Computed values

With r2SCAN, we obtain for Ag2F3 (C2/c) (remark: without LO-TO splitting) a highest zone-center phonon of 439 cm⁻¹. With r2SCAN with HSE06 band edges, we obtain for a fluorine vacancy in matlockite-type strontium fluoride chloride a zero phonon line (hole capture at charge 0) of 5.35 eV, a mean phonon energy (hole capture at charge 0) of 25 meV and an emission peak if radiative (hole capture at charge 0) of 3.96 eV. With r2SCAN+rVV10 with HSE06 band edges, we obtain for rhombohedral CdCN$_{2}$(01-12)/monoclinic La$_{2}$Si$_{2}$O$_{7}$(001) a valence offset (film less substrate) of 1.39 eV and a conduction offset (film less substrate) of -1.96 eV. With r2SCAN, we obtain for NiPdSe2 (P-1) a magnetic moment of 0.00 μB per atom. With r2SCAN, we obtain for AcN2 (P3121) (no spin) a formation energy of -0.93 eV per atom. With r2SCAN+rVV10, we obtain for P63/mmc C(0001) on Pnma BaCO3(100) (remark: this method failed a lab check: work of separation) a work of separation of 0.341 J/m². Calculations on Ir7 Nb5 (Pmm2) with r2SCAN yield a volume of 15.6 Å³ per atom. With r2SCAN, we obtain for Ca6N3I2Br (P-3m1) a field gradient Vzz (I) of 24.9 ×10²¹ V/m², a field gradient's asymmetry (I) of 0.00, a quadrupole coupling size (I) of 414 MHz, a highest NQR line (I) of 124 MHz, a field gradient Vzz (Br) of 8.17 ×10²¹ V/m² and a field gradient's asymmetry (Br) of 0.00. With r2SCAN, we obtain for manganese tetraboride(011) (Immm) (terminated by B over B and, on the other side, terminated by B over Mn) a mean surface energy of 2.85 J/m² and a mean tensile surface stress averaged over directions of 3.6 N/m. With HSE06, we obtain for Ni6Ga4AlTl (I4/mmm) a calculated band gap of 0.00 eV. Calculations on VCoSi (Pnma) (+1% biaxial strain in the (010) plane) with PBEsol yield a volume of 11.8 Å³ per atom. In the lab, unstrained VCoSi (Pnma) shows a volume of 12.23 Å³/atom (293 K, diffraction). Calculations on Ag1 Rh2 Sc4 (R-3m) with r2SCAN yield a formation energy of -0.65 eV per atom.